Computed values

[DFT (r2SCAN)] Mg2Rh3Ir3B4 in Pm: C11 = 294 GPa, C12 = 110 GPa, C13 = 169 GPa, C22 = 519 GPa, C23 = 136 GPa
[hybrid DFT (HSE06)] FeCmO3 in Pnma: theoretical bandgap energy = 3.66 eV
[DFT (r2SCAN)] La2Pd4Zn3Ge in P-4m2 (remark: elastically unstable): C11 = 147 GPa, C12 = 57.0 GPa, C13 = 97.9 GPa, C33 = 135 GPa, C44 = 14.2 GPa, C66 = -6.3 GPa
[PET-MAD-S 1.6+D3(BJ) (machine-learned potential)] H in P63/mmc, pressurized to 1 GPa: average volume per atom = 8.7 Å^3/atom
[DFT (r2SCAN)] ordered SrGa0.5Al3.5 in P-4m2: σ_abs/V for a small spherical nanoparticle in water at λ = 400–700 nm = 8.6 μm²/μm³, σ_abs/V for a small spherical nanoparticle in water at λ = 700–1350 nm = 4.6 μm²/μm³
[DFT (r2SCAN)] Nb6IrPt in Pm-3: unscreened free-carrier plasma energy ħω_p = 3.26 eV, plasmonic figure of merit −ε′/ε″ at 633 nm = 0.18, solar energy absorption of an opaque layer = 33 %, fraction of daylight transmitted by a 10-nm-thick film = 11 %, mean imaginary part of the interband dielectric function from 800 to 2500 nm = 69
[DFT (r2SCAN)] maximum microcline (KAlSi3O8): shear modulus = 31 GPa, Young's modulus = 80 GPa [observed: shear modulus = 27.2 GPa (microcline, literature value used as rock-model input); KAlSi3O8 (orthoclase, C2/m): Young's modulus = 63.6 GPa]
[DFT (PBEsol)] ordered BaZr0.5Ti0.5N2 in I-4: Debye temperature from elastic constants = 302.4 K
[rMS-RPBEl] MgCd3SeTe3 in P3m1, -0.75% uniaxial strain along [11-20]: strain energy Es = 0.241 meV per atom, stress along the uniaxial loading direction (positive for tension) = -0.262 GPa
[DFT (r2SCAN)] KGd2CuS4 in Cmcm: Cu a-axis RMS displacement at 298 K = 0.116 Å, rms displacement of Cu along the b axis at 298 K = 0.116 Å, root-mean-square displacement of copper along the c axis at 298 K = 0.099 Å, S a-axis RMS displacement at 298 K = 0.086 Å, rms displacement of S along the b axis at 298 K = 0.095 Å, root-mean-square displacement of sulfur along the c axis at 298 K = 0.100 Å
[r²SCAN+rVV10 with HSE06 band edges] Im-3m Na(110) on I4/mmm Ba2ZrS4(001) (remark: this method failed a lab check: a barrier's change between two metals on one substrate): n-SBH = -0.856 eV, p-SBH = 2.22 eV
[HSEsol] CoSe, ultrathin sheet, 2L, θ = 180°, Se atop Se: WF = 4.66 eV
[DFT (r2SCAN)] GdInF6 in Fm-3m: E_above_hull = 71 meV per atom, cohesive energy of the solid = 5.00 eV/atom, ρ = 4.06 g/cm^3
[r²SCAN+rVV10] C6H8CuN10O2 in P21/c: net magnetization = 0.047 T
[r²SCAN+rVV10] SnSe2 in R-3m: shear modulus = 19 GPa, Young's modulus = 48 GPa
[r²SCAN+U] SrCaFeSnO6 in F-43m: real part ε1 of the complex permittivity for 633 nm light = 1.2, optical dielectric constant (imaginary part, 633 nm) = 1.6
[r²SCAN with HSE06 band edges] calcite-type InBO3, carbon substitutional on oxygen (remark: further charges may be stable): (4+/2+) level relative to the valence band maximum = 1.24 eV, (4+/2+) level's depth below the conduction band minimum = 3.46 eV, (2+/1+) level relative to the valence band maximum = 2.07 eV, (2+/1+) level's depth below the conduction band minimum = 2.63 eV, (1+/0) level relative to the valence band maximum = 2.74 eV, donor ionization energy (1+/0) = 1.96 eV
[HSE06 + SOC] ordered W0.75Mo0.25Te1.5Se0.5 in P3m1: intrinsic conductivity per unit relaxation time (σ/τ) at room temperature = 0.0059 ×10¹⁸ per Ω m s, intrinsic conductivity per unit relaxation time (σ/τ) at T = 600 K = 0.23 ×10¹⁸ per Ω m s, intrinsic conductivity per unit relaxation time (σ/τ) at T = 900 K = 0.92 ×10¹⁸ per Ω m s
[DFT (r2SCAN)] Ni2IrPt in R-3m: dip position in the reflection spectrum = 460 nm, dip reflectivity R_dip = 65 %
[DFT (r2SCAN)] Ti2Nb2O9(110) surface in Pmmn: surface ionisation energy = 7.28 eV
[r²SCAN+rVV10 shifted to the HSE06 gap] C8H8Cu3I3N6S in P-1: real part of the refractive index at 589 nm with the electric field 41° off the a axis = 1.88, refractive index at 589 nm at 47° to the c axis = 2.07, refractive index at 589 nm for light polarized at 38° to b = 2.15
[r²SCAN+SOC] L12 CrPt3 in Pm-3m, (110) in-plane biaxial strain of +1.5%: mean density of states in a window of roughly ±0.2 eV centred on EF = 1.226 states/eV per atom, largest local magnetic moment (spin contribution) = 3.263 μB, maximum on-site orbital magnetic moment (absolute value) = 0.151 μB [observed: unstrained CrPt3 (Pm-3m): ordered moment = 2.88 μB (for Cr, polarized neutron diffraction)]
[r²SCAN+rVV10] RbCeAuTe3 in Cmcm: formation energy = -1.13 eV/atom
[DFT (r2SCAN)] BiPt2O4 in I41/a: hyperbolic window width = 0.90 eV, mean imaginary part of the interband dielectric function from 800 to 2500 nm = 9.9
[r²SCAN+rVV10] C7H12N2O6 in P21: energy spacing of the two uppermost valence bands = 0.00 eV
[hybrid DFT (HSE06)] C5H6MnN8 in Fdd2: theoretical smallest valence-to-conduction band separation at the same k-point = 2.21 eV
[DFT (r2SCAN)] Ca2Bi2O2S3 in C2/m, (001) surface, ending in half a plane of S over Bi, from the bulk band edges: surface ionisation energy = 5.14 eV
[r²SCAN with HSE06 band edges] PdSeO4 in C2/c, chlorine substitutional on oxygen, site (0.02, 0.23, 0.08), multiplicity 8, Wyckoff letter f: ZPL position for electron capture by a center of charge 0 = 1.71 eV, lattice relaxation energy for electron capture by the 0 charge state = 0.38 eV, average phonon energy for electron capture in charge state 0 = 45 meV, PL peak position for radiative electron capture by the 0 charge state = 1.32 eV, emission bandwidth at room temperature for electron capture by a center of charge 0 = 0.37 eV
[DFT (r2SCAN)] ordered Rb0.5Li0.5VO3 in C2/c: formation energy = -2.52 eV/atom
[r²SCAN+U+rVV10] FeOCl in Pca21: max. atomic moment = 3.73 μB, net magnetization = 0.00 T, min(E_non-FM) − EFM = -198.1 meV per magnetic atom
[HISS] Sr2PdAg in P4/mmm, (110) surface, 10.6 Å film: theoretical bandgap energy = 0.00 eV
[r²SCAN+rVV10] LaSb3Te6 in P21/m: Vzz(La) = -3.40 ×10²¹ V/m², EFG asymmetry (La) = 0.12, absolute value of eQV_zz/h at the lanthanum nucleus = 17.0 MHz, maximum lanthanum nuclear quadrupole resonance (NQR) frequency = 3.63 MHz